{"formula": "CSe2", "sg": "Pa-3", "case": "at 1 GPa", "xc": "HSEsol", "electron effective mass m* [m_e]": 1.39}
{"formula": "GaPdScY", "sg": "Amm2", "xc": "r2SCAN", "modulus of the gallium nuclear quadrupole coupling e²Qq/h [MHz]": 33.1, "highest ν_NQR(Ga) [MHz]": 16.5}
{"formula": "TiN(001) deposited on ZnWO4(010)", "xc": "r2SCAN+rVV10", "interfacial spacing d [Å]": 2.19}
{"formula": "HfBaSe3", "sg": "Pnma", "xc": "G0W0 from r2SCAN (with r2SCAN's spin-orbit coupling added)", "theoretical G0W0+SOC direct band gap [eV]": 1.37, "theoretical difference between the direct and fundamental band gaps (G0W0+SOC) [eV]": 0.00}
{"formula": "Fe3CrLi4O8", "sg": "P2/m", "case": "(001)-plane biaxial strain: -2.4%, cell clamped out of plane", "xc": "CHGNet 0.3.0 (machine-learned potential)", "total energy per atom referenced to zero strain [meV/atom]": 9.239, "half-trace of the in-plane stress tensor (compression negative) [GPa]": -6.550}
{"formula": "orthorhombic BaTiO3(100) contacted by rhombohedral LaCuO3(01-12), coincidence cell 2", "xc": "r2SCAN+rVV10 with HSE06 band edges", "remark": "this method failed a lab check: a barrier's change between two metals on one substrate", "electron barrier height [eV]": 1.02, "hole barrier height [eV]": 2.50}
{"formula": "LiDySe2", "sg": "R-3m", "xc": "r2SCAN", "m_n* parallel to the (001) plane [m_e]": 0.41, "electron mass parallel to the c-axis [m_e]": 0.54}
{"formula": "C18H15AgN4O4", "sg": "P-1", "case": "n-type carriers", "xc": "r2SCAN + spin-orbit coupling", "remark": "The electrons are so heavy that they may hop rather than move in bands, which the calculation assumes", "Seebeck coefficient α for a doping density of 1e+18/cm³ at 900 K [μV K⁻¹]": -787, "Seebeck coefficient α for a doping density of 1e+19/cm³ at 900 K [μV K⁻¹]": -589, "Seebeck coefficient α for a doping density of 1e+20/cm³ at 900 K [μV K⁻¹]": -390, "Seebeck coefficient α for a doping density of 1e+21/cm³ at 900 K [μV K⁻¹]": -189}
{"formula": "RbH3N4O12", "sg": "P63", "xc": "HSE06", "theoretical E_g^dir [eV]": 5.44, "theoretical band gap in the presence of spin-orbit coupling [eV]": 5.44}
{"formula": "C5H6ClN3O", "sg": "Pnma", "xc": "r2SCAN+rVV10", "conduction-band density-of-states effective mass [m_e]": 6.3, "N_C (300 K) [cm⁻³]": 3.9e+20, "energy distance from the lowest conduction band to the next [eV]": 0.00, "hole eff. mass [m_e]": 6.3, "valence-band density-of-states effective mass [m_e]": 12, "valence-band effective DOS at 300 K [cm⁻³]": 1.1e+21}
{"formula": "MgZnS2", "sg": "P-4m2", "xc": "r2SCAN", "Kurtz–Perry effective second-harmonic generation coefficient d_KP [pm/V]": 3.49, "maximum second-order NLO coefficient d for co-polarized fundamental and SH waves [pm/V]": 4.77, "Miller's rule coefficient Δ [pm/V]": 0.079}
{"formula": "Ba2TeS", "sg": "P63/mmc", "case": "at 300 K", "xc": "r2SCAN+rVV10", "cutoff frequency for 50% of the phonon heat transport in 100 nm grains [cm⁻¹]": 54, "cutoff frequency for 90% of the phonon heat transport in 100 nm grains [cm⁻¹]": 94}
{"formula": "La2AgGa2", "sg": "C2/m", "case": "neutral La vacancy (11-fold site), 30-atom cell", "xc": "rMS-RPBEl", "density of states within about 0.4 eV of the Fermi energy [states/eV per atom]": 0.807}
{"formula": "Ba2La2MgTi3O12", "sg": "P-3", "xc": "HSE06", "theoretical E_g^dir [eV]": 3.47, "theoretical band gap in the presence of spin-orbit coupling [eV]": 3.44}
{"formula": "MnN2Se2", "sg": "P-3m1", "xc": "rev-vdW-DF2", "atomic volume [Å³/atom]": 21}
{"formula": "Zr3La4O12", "sg": "P1", "case": "point defect H(i)", "xc": "HSE06", "(+1/−1) charge transition level above the VBM [eV]": 3.50, "(+1/−1) charge transition level below the CBM [eV]": 1.97}
{"formula": "Cr4Li3O8", "sg": "R-3m", "xc": "r2SCAN+U", "electron effective mass m* [m_e]": 22.00}
{"formula": "CuLiHf4", "sg": "Cmmm", "xc": "PET-OMat-S (machine-learned potential)", "lowest q = 0 optical phonon frequency ν_opt (minus sign if imaginary) [cm⁻¹]": 99.52}
{"formula": "Bi2TeS2", "sg": "R3m", "case": "n-type carriers", "xc": "r2SCAN + spin-orbit coupling", "remark": "The undoped crystal's own electrons and holes change the coefficient by 10 μV/K or more up to 10¹⁹ per cm³ at 600 K and up to 10¹⁹ at 900 K, and the second set's often at heavier doping and lower temperature too. Those values hang on the gap, and on giving electrons and holes the same relaxation time. r2SCAN usually makes a gap too narrow. HSE06 gives these bands a gap of 0.31 eV", "Seebeck coefficient α for a doping density of 1e+18/cm³ at 300 K [μV K⁻¹]": -290, "Seebeck coefficient α for a doping density of 1e+19/cm³ at 300 K [μV K⁻¹]": -123, "Seebeck coefficient α for a doping density of 1e+20/cm³ at 300 K [μV K⁻¹]": -56}
{"formula": "CuCeSrS4", "sg": "P21/m", "xc": "HSE06", "theoretical bandgap energy [eV]": 0.0}
{"formula": "Ga2Ni5Sb", "sg": "I4/mmm", "xc": "r2SCAN", "abs. cross section per particle volume (small sphere in water, 400–700 nm) [μm²/μm³]": 23, "abs. cross section per particle volume (small sphere in water, 700–1350 nm) [μm²/μm³]": 4.9}
{"formula": "MnFe2Sb2P6O24", "sg": "R-3", "xc": "r2SCAN+U", "net spin moment [Bohr magnetons per atom]": 0.1}
{"formula": "GaCoLa5", "sg": "C2/c", "xc": "r2SCAN", "g(E_F) [per eV per atom]": 0.83}
{"formula": "monolayer MoSi2N4 contacted by VS2", "xc": "r2SCAN+rVV10 with HSE06 band edges", "remark": "this method failed a lab check: a barrier's change between two contacts, against spectra", "electron barrier height [eV]": 1.92, "hole barrier height [eV]": 0.462}
{"formula": "FeSi2B12", "sg": "Pnma", "xc": "r2SCAN", "atomic volume [Å³/atom]": 9}
{"formula": "Al4CdAs4S", "sg": "R3m", "xc": "r2SCAN", "ΔH_f [eV per atom]": -0.7}
{"formula": "BiIn2Te", "sg": "R-3m", "xc": "r2SCAN+rVV10", "ρλ figure of merit along the worst transport axis [×10⁻¹⁶ Ω m²]": 18.1}
{"formula": "Co3Ir5", "sg": "Cmmm", "case": "point defect V(Co)^× (next to 2 Co and 10 Ir), 32-atom simulation cell", "xc": "r2SCAN", "average outward relaxation of the first-neighbor shell around the defect [Å]": -0.019, "largest host-atom relaxation distance [Å]": 0.053}
{"formula": "Y6Si2PTe3", "sg": "C2/m", "case": "point defect V(Si)^×, 36-atom host supercell, chemical potentials taken from the elemental phases", "xc": "r2SCAN+SOC", "remark": "doubtful: it includes the strain energy of another functional's geometry", "formation energy E_f [eV]": 2.6}
{"formula": "YAgF4", "sg": "P4/mmm", "case": "electrons", "xc": "r2SCAN + spin-orbit coupling", "maximum power factor divided by relaxation time at 300 K [×10¹⁰ W/(m K² s)]": 3.2, "maximum power factor divided by relaxation time at 600 K [×10¹⁰ W/(m K² s)]": 8.8, "maximum power factor divided by relaxation time at 900 K [×10¹⁰ W/(m K² s)]": 16}
{"formula": "monoclinic AgCNS", "case": "under +4.5% shear between [100] and [010]", "xc": "evGW0@r2SCAN", "theoretical bandgap energy [eV]": 3.9, "measured": "AgCNS (C2/c): band gap 3.4 eV (powder, nanostructure, diffuse reflectance)"}
{"formula": "Hf3MoIr2", "sg": "Cmmm", "xc": "HSE06", "lowest q = 0 optical phonon frequency ν_opt (minus sign if imaginary) [cm⁻¹]": 93.30}